First-principles data

When hexagonal TlGeCl3 (P63, #173) is calculated with r²SCAN, the energy of formation is -1.02 eV/atom.
When monoclinic Rb3VO8C (Cm, #8) is calculated with r²SCAN, the energy of formation is -1.80 eV/atom.
When hexagonal BaPdSb (barium palladium antimonide) (P-6m2, #187) is calculated with r²SCAN, the energy of formation is -1.03 eV/atom.
When trigonal LaSiI (P-3m1, #164) is calculated with r2SCAN+rVV10, the energy of formation is -1.28 eV/atom.
We ran r²SCAN on monoclinic Y6Rh3Si5 (yttrium rhodium silicide) (Cm, #8) and found that its energy of formation is -1.00 eV/atom.
We ran r²SCAN on tetragonal intermetallic Ce3PaSc2 (I41/amd, #141) (ISPIN = 1) and found that its energy of formation is 0.13 eV/atom.
When SrRu2Sn2 (I4/mmm) is calculated with PBEsol, the energy of formation is -0.20 eV/atom.
We ran r²SCAN on orthorhombic GeSi2O6 (Fdd2, #43) and found that its energy of formation is -2.57 eV/atom.
When hexagonal intermetallic Yb2Pb (P63/mmc, #194) is calculated with r²SCAN, the energy of formation is -0.64 eV/atom. Measurements on Yb2Pb (Pnma) find a formation enthalpy of -201 kJ/mol (300 K, direct synthesis calorimetry).
We ran r²SCAN on orthorhombic Cs2GeBrCl3 (Aem2, #39) and found that its energy of formation is -1.65 eV/atom.
We ran r²SCAN on hexagonal MgPdAs (magnesium palladium arsenide) (P63/mmc, #194) and found that its energy of formation is -0.48 eV/atom.
When tetragonal NaTaF6 (sodium hexafluorotantalate) (I4/m, #87) is calculated with r2SCAN0, the energy of formation is -3.56 eV/atom.
We ran r²SCAN on tetragonal NbWGe4 (niobium tungsten germanide) (P4/mmm, #123) and found that its energy of formation is -0.07 eV/atom.
We ran r2SCAN+rVV10 on monoclinic ordered Cs0.4Li0.6Br (C2/m, #12) and found that its energy of formation is -1.86 eV/atom.
When rhombohedral ThZrCN4 (R3m, #160) is calculated with r²SCAN, the energy of formation is -1.28 eV/atom.
When cubic MgAuN (magnesium gold nitride) (F-43m, #216) is calculated with r²SCAN, the energy of formation is 0.35 eV/atom.
When monoclinic BaLa2O4 (barium lanthanum oxide) (P21/m, #11) is calculated with r²SCAN, the energy of formation is -3.33 eV/atom.
We ran r²SCAN on tetragonal intermetallic Pt3Hg2Zn (P4/mmm, #123) and found that its energy of formation is -0.22 eV/atom.
We ran r²SCAN on Be3B14 (R3m) and found that its energy of formation is 0.00 eV/atom.
When NaTiO(BO3) (P-6c2) is calculated with r²SCAN, the energy of formation is -2.77 eV/atom.
We ran r²SCAN on orthorhombic Ti5SiAs2 (Cmcm, #63) and found that its energy of formation is -0.92 eV/atom.
We ran r2SCAN+rVV10 on RbV2HS2 (P4/mmm) and found that its energy of formation is -1.12 eV/atom.
When cubic intermetallic LiScSn (F-43m, #216) is calculated with PBE, the energy of formation is -0.35 eV/atom.
We ran r²SCAN on rhombohedral SrBi7Te2 (strontium bismuth telluride) (R-3m, #166) and found that its energy of formation is -0.31 eV/atom.
When cubic intermetallic Li2AgIn (F-43m, #216) is calculated with r²SCAN, the energy of formation is -0.31 eV/atom.
We ran r²SCAN on HfO2 (C2/m) and found that its energy of formation is -3.62 eV/atom. Measurements on HfO2 (monoclinic, P21/c) find a formation enthalpy of -1144.7 kJ/mol (298 K).
We ran r2SCAN+rVV10 on orthorhombic Ba2ZnGe3 (barium zinc germanide) (Imm2, #44) and found that its energy of formation is -0.62 eV/atom.
When tetragonal intermetallic Ta2NbNi9 (I4/mmm, #139) is calculated with r²SCAN, the energy of formation is -0.32 eV/atom.
We ran r²SCAN on tetragonal intermetallic Zr4RhCu (P4/mcc, #124) and found that its energy of formation is -0.35 eV/atom.
We ran PBEsol on orthorhombic Mg3WN4 (magnesium tungsten nitride) (Pmn21, #31) and found that its energy of formation is -0.94 eV/atom.
We ran r²SCAN on orthorhombic RbLiO (rubidium lithium oxide) (Pnma, #62) and found that its energy of formation is -1.52 eV/atom.
When SnF2 (I4mm) is calculated with optB86b-vdW, the energy of formation is -2.30 eV/atom. In experiments on SnF2 (C2/c), the formation enthalpy is -672.1 kJ/mol (at 298 K, by solution calorimetry).